Calculated properties

## monoclinic SnH₄ (C2/c), at 2 gigapascals
PET-OMat-S+D3(BJ) (machine-learned potential) results
volume: 11.6 Å³/atom

## monoclinic CsTlK₂I₄ (P2/m)
MS-PBEl results
volume: 52.1 Å³/atom

## monoclinic MoO2 (P21/c)
revPBE results
volume: 11.3 Å³/atom
lab value: volume = 10.96 Å³/atom (diffraction)

## Sc4RuPd (P4/mmm)
r2SCAN meta-GGA results
volume: 19.7 Å³/atom